For dysprosium, the first electron affinity is 0.015 eV. The first electron affinity of potassium is 0.50 eV. Lanthanum's first electron affinity is 0.56 eV. For iodine, the first electron affinity is 3.06 eV. Indium's first electron affinity is 0.38 eV. The first electron affinity of the arsenic atom is 0.80 eV. The first electron affinity of strontium is 0.052 eV. Tungsten's first electron affinity is 0.82 eV. Lutetium's first electron affinity is 0.24 eV. The element boron has a first electron affinity of 0.28 eV.